- ErNiP (P6_3/mmc, #194): DFT (r2SCAN) density of states at the Fermi energy 0.42 per eV per atom
- C4H12Ag2N4O8Pt (P2_1/c, #14), under 1 GPa: DD-RSH-CAM theoretical lowest direct bandgap 5.008 eV
- MnFeO(BO3) (Pnma, #62): r2SCAN+U average QTAIM charge of Mn 1.60 e, average QTAIM charge of Fe 1.91 e, average QTAIM charge of B 2.41 e, average QTAIM charge of O -1.48 e
- magnesium formate dihydrate (Pbca, #61): r2SCAN+rVV10 electron effective mass parallel to the layers 5.4 mₑ, electron density-of-states effective mass 5.1 mₑ, effective density of states in the conduction band at 300 K 2.9e+20 cm^-3, energy separation between the two lowest conduction bands 0.00 eV, effective mass (holes) 5.6 mₑ, hole effective mass parallel to the layers 4.0 mₑ
- YZn2Al2 (I4/mmm, #139): DFT (r2SCAN) bulk resistivity × MFP, c direction 21.24 10⁻¹⁶ Ω m²
- Ni2Co2SeS7 (P1, #1): DFT (r2SCAN) formation energy with respect to competing phases 23 meV atom⁻¹, density of states at the Fermi energy 0.15 per eV per atom
- Sr2Sn(Se4)(OH)6·6H2O (P-1, #2): HSE06 + SOC largest principal value of the undoped σ/τ tensor at 900 K 0.0046 ×10¹⁸ per Ω m s, intrinsic conductivity per relaxation time σ/τ at 900 K along the second most conductive axis 0.0012 ×10¹⁸ per Ω m s, undoped electrical conductivity over relaxation time along the third principal axis at 900 K 8.8e-06 ×10¹⁸ per Ω m s
- In2SiTe (I-42d), at 300 K: r2SCAN+rVV10 κL,a 6.5 W/m·K, lattice thermal conductivity along the b axis 6.5 W/m·K, κ_lat (c axis) 5.4 W/m·K
- Be2(BO3)(OH)·H2O (P1, #1), holes: r2SCAN + SOC (remark: The holes are so heavy that they may hop rather than move in bands, which the calculation assumes) thermoelectric power (TEP) at 900 K with doping of 1e+18 per cubic centimetre 859 μV K⁻¹, thermoelectric power (TEP) at 900 K with doping of 1e+19 per cubic centimetre 661 μV K⁻¹, thermoelectric power (TEP) at 900 K with doping of 1e+20 per cubic centimetre 462 μV K⁻¹, thermoelectric power (TEP) at 900 K with doping of 1e+21 per cubic centimetre 263 μV K⁻¹
- YbZn2Sb2 (P-3m1, #164), n-type carriers: r2SCAN + SOC (remark: The undoped crystal's own electrons and holes change the coefficient by 10 μV/K or more up to 10²⁰ per cm³ at 300 K, up to 10²¹ at 600 K and up to 10²¹ at 900 K, and the second set's often at heavier doping and lower temperature too. Those values hang on the overlap, and on giving electrons and holes the same relaxation time. r2SCAN can close a real gap) thermoelectric power (TEP) at 300 K with doping of 1e+18 per cubic centimetre -46 μV K⁻¹, thermoelectric power (TEP) at 300 K with doping of 1e+19 per cubic centimetre -46 μV K⁻¹, thermoelectric power (TEP) at 300 K with doping of 1e+20 per cubic centimetre -45 μV K⁻¹, thermoelectric power (TEP) at 300 K with doping of 1e+21 per cubic centimetre -32 μV K⁻¹
- Ba4LaSn3O12 (Im-3m, #229): hybrid DFT (HSE06) theoretical spin-resolved band gap (one channel) 4.87 eV
- MoSiP3O11 (R-3c, #167): r2SCAN+U centroid of the Mo-projected phonon DOS 227 cm^-1, centroid of the Si-projected phonon DOS 606 cm^-1, centroid of the P-projected phonon DOS 649 cm^-1, centroid of the O-projected phonon DOS 542 cm^-1
- MgAgCu2 (I-4m2), (100) surface, 9.6 Å film: hybrid DFT (HSE06) theoretical VBM–CBM gap 0.00 eV
- LaAu6Al4 (P-6m2, #187): DFT (r2SCAN) plasma frequency 4.91 eV, root-mean-square Fermi velocity 6.96 ×10⁵ m/s, interconnect figure of merit ρλ 15.7 ×10⁻¹⁶ Ω m², lowest plasma frequency ωp 4.55 eV, largest intraband plasma frequency 5.56 eV, electrical resistivity times electron mean free path (ρ·λ) for transport along the best axis 11.6 ×10⁻¹⁶ Ω m²
- C9H14F6N2O4 (P2_1, #4): HSE06+D3(BJ) theoretical lowest direct bandgap 6.747 eV
- ZnS (P3m1): DFT (r2SCAN) (remark: without LO-TO splitting) ω_max(Γ) 342 cm^-1; vs lab value: ZnS (F-43m): highest zone-centre phonon 276.9 cm⁻¹ (inelastic neutron scattering at room temperature)